First-principles data

| crystal | symmetry | system | method | remark | result | lab value |
|---|---|---|---|---|---|---|
| Na3Gd(CO3)3 | Ama2 | - | r2SCAN and HSE06 | - | strongest infrared line 1473 cm-1; strongest infrared line's intensity 2800 km/mol; total infrared intensity 10462 km/mol; highest polar longitudinal frequency 1607 cm-1 | - |
| CaAg2Zn2 | I4/mmm | (100) surface, 4.2 Å film | DFT-LDA | - | work function 3.98 eV | - |
| HfO2 | Pca21, No. 29 | Ta_Hf–Y_Hf | HSE06 hybrid DFT | some electrons of Ta_Hf–Y_Hf(-4) may be the host's own | net spin moment (charge -4) 0 μB | - |
| Y5Sn13 | Immm, No. 71 | - | r2SCAN meta-GGA | - | formation energy -0.52 eV/atom | - |
| NdPdSn | P-62m, No. 189 | - | r2SCAN meta-GGA | - | field gradient Vzz (Sn) 9.75 ×10²¹ V/m²; field gradient's asymmetry (Sn) 0.29 | - |
| In2AlGaP3As | Cm, No. 8 | -0.5% biaxial strain parallel to (010) | r2SCAN meta-GGA | - | energy relative to the unstrained cell 0.567 meV/atom; mean in-plane stress, positive in tension -0.775 GPa | - |
| Cu3TaTe3S | R3m | at 600 K | r2SCAN+rVV10 | - | lattice thermal conductivity 2.4 W/(m K); isotopically pure lattice thermal conductivity 2.4 W/(m K); lattice thermal conductivity in 100 nm grains 1.6 W/(m K); lattice thermal diffusivity 1.4 mm²/s; isochoric heat capacity 1.68 MJ/(m³ K); heat capacity weighted anharmonic linewidth percent of frequency 4.4 | - |
| CmMnSbO | P4/nmm, No. 129 | - | r2SCAN meta-GGA | - | distance to the next valence band of its spin 0.00 eV | - |
| MgCo2(PO4)2 | P21/c | - | HSE06 hybrid DFT | - | calculated least direct gap 4.94 eV | - |
| CoZn3 | I4/mmm, No. 139 | (213) surface | r2SCAN meta-GGA | - | surface energy 1.48 J/m2 | - |
| Mg2Pt5B | I4mm | - | r2SCAN meta-GGA | - | resistivity at 300 K (a) 14 μΩ cm; resistivity at 300 K (c) 17 μΩ cm | - |
| NaIn2Br3 | C2/c, No. 15 | C2 ordering, 56% unlike pairs | DFT (PBEsol) | doubtful: it relaxed to a cell whose proportions differ from the given one's by over 8% | volume 31.6 Å³/atom | - |
| β-Ga2O3 | - | Be_Ga–Ga_i | HSE06 hybrid DFT | Be_Ga–Ga_i(+2) has rearranged away from the named sites; the host may rearrange around Be_Ga–Ga_i(0); at or just beyond a band edge in HSE06 | transition level above valence band (+2/0) 4.38 eV; transition level below conduction band (+2/0) -0.19 eV | - |
| CaCuZnMnSe4 | Cm, No. 8 | - | r2SCAN meta-GGA | - | density 4.84 g/cm³; energy above competing phases 28 meV/atom; cohesive energy 3.65 eV/atom; states at Fermi level 0.16 per eV per atom | - |
| alpha-quartz SiO2 | - | C_O–Li_i | r2SCAN meta-GGA | C_O–Li_i(+1) is lower with its parts further apart | binding energy (positive if they attract) (C_O(0) + Li_i(+1) → C_O–Li_i(+1)) -0.19 eV | - |
| Sc4In3Al | P4/mmm | - | r2SCAN meta-GGA | - | field gradient Vzz (Al) -2.56 ×10²¹ V/m²; field gradient's asymmetry (Al) 0.00; quadrupole coupling size (Al) 9.06 MHz; highest NQR line (Al) 2.72 MHz | - |
| Ba2GeSb4S10 | P42/mbc, No. 135 | (001) surface, top layer 2 S, then Sb4S2, from the bulk band edges | HSE06 hybrid DFT | - | surface ionization energy 6.01 eV | - |
| Rb2SrCaF6 | P21/c, No. 14 | - | r2SCAN meta-GGA | - | formation energy -3.68 eV/atom | - |
| Li4FeSbO6 | C2, No. 5 | - | r2SCAN+U | - | rms displacement along one axis at 0 K (Li) 0.093 Å; rms displacement along one axis at 0 K (Fe) 0.039 Å; rms displacement along one axis at 0 K (Sb) 0.030 Å; rms displacement along one axis at 0 K (O) 0.054 Å | - |
| Y4PdCu3 | Pmm2 | - | r2SCAN meta-GGA | - | resistivity times mean free path along worst axis 27.5 ×10⁻¹⁶ Ω m² | - |
| SeF | P1, No. 1 | - | r2SCAN+rVV10 | without LO-TO splitting | highest zone-center phonon 668 cm-1 | - |
| CS2 | Cmce, No. 64 | - | r2SCAN+rVV10 | - | shear modulus 3 GPa; Young's modulus 8 GPa | - |
| Fr2LiYbCl6 | Fm-3m | - | r2SCAN+rVV10 | - | electron density of states mass 5.9 m_e; effective density of conduction states at 300 K 3.6e+20 per cm³; hole mass 2.4 m_e; hole density of states mass 4.1 m_e; effective density of valence states at 300 K 2.1e+20 per cm³; distance to the next valence band of its spin 0.00 eV | - |
| Rb2YBiSe4 | P2/m, No. 10 | 300 K | r2SCAN+rVV10 | - | cubic forces at classical thermal displacements percent of harmonic 21; four phonon percent of heat carrying phonons scattering 8; tunnelling percent of conductivity 7 | - |
| CoSiF6·6H2O | P-1, No. 2 | - | r2SCAN+U+rVV10 | - | volume 8.7 Å³/atom | CoSiH12O6F6 (R-3): volume = 9.44 Å³/atom (diffraction) |
| La4CoBiSb | Cmcm, No. 63 | - | r2SCAN+rVV10 | - | resistivity times mean free path along worst axis 32.2 ×10⁻¹⁶ Ω m² | - |
| Ca5Ir3S6O6 | P-62m | - | HSE06 hybrid DFT | doubtful: the cells may be in different spin or electronic states, so their differences needn't come from the stated change | density of states within about 0.4 eV of the Fermi level 0.177 states/eV per atom | - |
| NaMg2AlS4 | I-42m, No. 121 | - | vdW-DF2 | - | bulk modulus 49 GPa | - |
| Ba2PdSi | Amm2 | - | r2SCAN meta-GGA | - | nearest neighbours (Pd–Si) 2.44 Å; nearest neighbours (Ba–Si) 3.26 Å; nearest neighbours (Ba–Pd) 3.27 Å | - |
| RbNpSbO6 | Imma, No. 74 | - | r2SCAN+U | - | calculated least direct gap 1.91 eV; calculated band gap with spin-orbit coupling 1.77 eV | - |
| BaSi2O5 | C2/c, No. 15 | Al_Si defect, Wyckoff site 8f, x = 0.24, y = 0.38, z = 0.18, optimal growth conditions for forming this defect | r2SCAN with HSE06 band edges | - | formation energy with Fermi level at valence band top (charge +1) 2.48 eV; formation energy with Fermi level at valence band top (charge 0) 2.27 eV; formation energy with Fermi level at valence band top (charge -1) 3.94 eV | - |
| Nb2VRh | Ama2, No. 40 | - | r2SCAN meta-GGA | - | lattice constant a 5.067 Å; lattice constant b 7.093 Å; lattice constant c 7.071 Å; density 8.878 g/cm³; mean distance to the nearest neighbour 2.571 Å | - |